First-principles data

Q: What does vdW-DF3-opt2 give for ZrTa3S2 in P4/nmm (no spin)?
A: The volume is 17.5 Å³ per atom.

Task: estimate the r2SCAN result for ZnLaO₂ in C2/m, monoclinic.
Answer: volume 17.1 Å³ per atom

Measurements on OsP2 (Pnnm) find a volume of 14.64 Å³/atom (diffraction).
Q: What does BEEF-vdW give for marcasite-type OsP2 in Pnnm?
A: The volume is 15.0 Å³ per atom.

Task: estimate the r2SCAN result for SnBaN₂ in I4̄2d, tetragonal.
Answer: volume 18.6 Å³ per atom

Task: estimate the r2SCAN result for GaNiAuTi in F4̄3m, cubic.
Answer: volume 14.6 Å³ per atom

Q: What does PET-OMat-S (machine-learned potential) give for Ni₂Pd in P3̄m1, trigonal?
A: The volume is 12.5 Å³ per atom.

Q: What does r2SCAN give for In₂Au₅Co in Pmm2, orthorhombic?
A: The volume is 17.7 Å³ per atom.

Q: What does r²SCAN+rVV10 give for SnSiF6 in C2/c?
A: The volume is 12.2 Å³ per atom.

Q: What does r2SCAN give for HgZnS2 in P-4m2?
A: The volume is 22.6 Å³ per atom.

Q: What does r2SCAN give for Ni6PtCu5 in Immm?
A: The volume is 11.3 Å³ per atom.

Measurements on Sn2Rh (I4/mcm) find a volume of 19.25 Å³/atom (diffraction).
Q: What does rSCAN give for Sn₂Rh in Fm3̄m, cubic?
A: The volume is 21.4 Å³ per atom.

Q: What does r2SCAN give for Co₃NdLa in Cmc2₁, orthorhombic?
A: The volume is 19.7 Å³ per atom.